barium copper nitride (BaCuN) (C2/c, No. 15) by r2SCAN → states at the Fermi level 0.024 per eV per atom
a-SiMgBaAlON (24.6 at.% Si, 6.8 at.% Mg, 4.4 at.% Ba, 4 at.% Al, 48.2 at.% O and 12.1 at.% N) by r2SCAN+rVV10 (remark: a learned potential made the glass; this method failed its lab check; its conductivities tend to be low) → Allen-Feldman thermal conductivity at 300 K 0.880 W/(m K), thermal diffusivity at 300 K 0.450 mm²/s
orthorhombic B₃BiO₆ by r2SCAN → field gradient Vzz (Bi) -21.4 ×10²¹ V/m², field gradient's asymmetry (Bi) 0.32, quadrupole coupling size (Bi) 218 MHz, highest NQR line (Bi) 36.0 MHz
calcium copper silicide (Ca₃Cu₂Si₃) (Cmcm, No. 63) by r2SCAN → bulk modulus 60 GPa
rubidium lutetium scandium sulfide (Rb₂LuScS₄) (P-3m1, No. 164), T/K = 300 by r2SCAN+rVV10 → lattice thermal conductivity 4.2 W/(m K), isotopically pure lattice thermal conductivity 4.3 W/(m K), lattice thermal conductivity in 100 nm grains 2.9 W/(m K), lattice thermal diffusivity 2.7 mm²/s, isochoric heat capacity 1.56 MJ/(m³ K), heat capacity weighted anharmonic linewidth percent of frequency 1.5
iron gallium aluminum selenide (FeGaAlSe₄) (P222, No. 16), neutral gallium vacancy by r2SCAN → change of the net moment by a vacancy 1 μB
CGeTa₃ (Cmcm, No. 63) by r2SCAN → resistivity times mean free path along worst axis 23.6 ×10⁻¹⁶ Ω m²
PdAu2Te4 (Imma) by r2SCAN+rVV10 → unscreened plasma energy of free electrons 2.46 eV, least unscreened plasma energy over polarisations 2.24 eV, lowest plasmon 15.97 eV, plasmonic quality −ε1/ε2 at 633 nm 0.21, sunlight absorbed by an opaque piece 44 %, daylight through a 10 nm film 31 %
Co-Pd compound CoPd₃ (Imm2, No. 44) by r2SCAN → magnetisation 0.62 T, spin polarisation at Fermi level -65 %; vs experiment: CoPd3 (alloy, Fm-3m): saturation moment per atom = 0.85 μB (magnetic induction)
lead tin rhenium telluride (Pb₂₇Sn₈ReTe₃₆) (Amm2, No. 38) by r2SCAN+rVV10 → formation energy -0.38 eV/atom
BaNO₁₁P₃ (P2₁/c, No. 14) by r2SCAN+SOC → valence spin splitting 0.00 meV, valence spin splitting coefficient α 0.00 eV Å, conduction spin splitting 0.00 meV, conduction spin splitting coefficient α 0.00 eV Å
InSSeY (P-6m2, No. 187) by r2SCAN+rVV10 and r2SCAN → electron Frohlich coupling 1.61, electron polaron binding 37 meV, electron polaron mass 0.65 m_e, hole Frohlich coupling 1.27, hole polaron binding 29 meV, hole polaron mass 0.36 m_e
SSr₃Te₂ (I4/mmm, No. 139), sulfur-site fluorine by DD-RSH-CAM (remark: further charges may be stable) → transition level above valence band (+1/0) 2.63 eV, transition level below conduction band (+1/0) 0.40 eV
barium silver uranium sulfide (Ba₂Ag₂US₅) (C2/m, No. 12) by r2SCAN+rVV10 shifted to the HSE06 gap → refractive index at 589 nm (along a) 2.46, refractive index at 589 nm (perpendicular to the ab plane) 2.53, refractive index at 589 nm (along b) 2.79
CsF₂H₄N (Pnma, No. 62), cesium vacancy, atomic chemical potentials pinned by the products of host decomposition by r2SCAN with HSE06 band edges (remark: further charges may be stable) → formation energy with Fermi level in mid gap 1.75 eV
silver magnesium fluoride (Ag₃MgF₇) (C2/m, No. 12) by r2SCAN → energy above hull 74 meV/atom, cohesive energy 3.41 eV/atom, density 5.44 g/cm³
cubic RuAl(110) deposited on trigonal SiO₂(01-11) by r2SCAN+rVV10 with HSE06 band edges (remark: this method failed a lab check: a barrier's change between two metals on one substrate) → electron barrier 3.44 eV, hole barrier 4.42 eV
cesium zinc hafnium sulfide (Cs₂ZnHfS₄) (Fddd, No. 70) by r2SCAN+rVV10 → field gradient Vzz (S) 6.51 ×10²¹ V/m², field gradient's asymmetry (S) 0.22, quadrupole coupling size (S) 10.9 MHz, highest NQR line (S) 5.51 MHz
Fe-Rh compound Fe₂Rh (P-3m1, No. 164) by r2SCAN → volume 13.0 Å³/atom
Ca5PbSe6 (C2/m) by r2SCAN+rVV10 shifted to the HSE06 gap → refractive index at long wavelengths 2.42, electronic permittivity 5.84, refractive index at 589 nm 2.56, birefringence at long wavelengths 0.004, birefringence at 589 nm 0.006, Abbe number 13
CaAg (Pm-3m) by r2SCAN → unscreened plasma energy of free electrons 6.57 eV, lowest plasmon 10.16 eV, plasmonic quality −ε1/ε2 at 633 nm 1.1, sunlight absorbed by an opaque piece 29 %, daylight through a 10 nm film 51 %, mean interband ε2 from 800 to 2500 nm 3.4
Ti2Ta5 (I4/mmm), (100) surface, 8.2 Å film by PBEsol → surface energy 2.43 J/m2
Ti-W-Co compound Ti₃WCo₂ (P4/mmm, No. 123) by r2SCAN → interband ε2 (3 eV) 23, interband ε2 (5 eV) 11
Y-Ni-Rh compound YNiRh (P-6m2, No. 187) by PBEsol → lowest optical phonon at the zone centre (negative if imaginary) 129.7 cm⁻¹
BiHf₂Ir₂PtSb₂Sc (Imm2, No. 44) by r2SCAN → density 12.35 g/cm³, energy above competing phases 33 meV/atom, cohesive energy 5.91 eV/atom
AsCaO₆Pd (P312, No. 149) by r2SCAN → plasma frequency 0.98 eV, rms Fermi velocity 0.92 ×10⁵ m/s, resistivity times mean free path 51.4 ×10⁻¹⁶ Ω m², lowest plasma frequency 0.94 eV, highest plasma frequency 1.03 eV, resistivity times mean free path along best axis 47.8 ×10⁻¹⁶ Ω m²
Hf₂Se₃Te₃Ti (P3m1, No. 156), P = 1 GPa by r2SCAN+D3(BJ) → lowest optical phonon at the zone centre (negative if imaginary) 21.00 cm⁻¹
LaAuTe (P4/nmm) by r2SCAN+rVV10 → states at the Fermi level per eV per atom of its element (La 5d) 0.11, states at the Fermi level per eV per atom of its element (La 4f) 0.004, states at the Fermi level per eV per atom of its element (Au 5d) 0.019, states at the Fermi level per eV per atom of its element (Te 5s) 0.00, states at the Fermi level per eV per atom of its element (Te 5p) 0.013
Ta-Ni-Pd compound Ta₂Ni₅Pd₅ (Pmmm, No. 47) by r2SCAN → volume 13.5 Å³/atom
Fe-Al compound Fe₃Al₂ (Fdd2, No. 43) by HSE06 → calculated band gap 0.00 eV
lithium protactinium bromide (Li₃PaBr₈) (R-3m, No. 166) by r2SCAN+rVV10 → energy above hull 50 meV/atom, cohesive energy 3.58 eV/atom, density 4.40 g/cm³, formation energy with spin-orbit coupling -1.617 eV/atom
Ti3Ir2Au (P4/mmm) by r2SCAN → net spin moment (with spin-orbit coupling) 1.59 μB per formula unit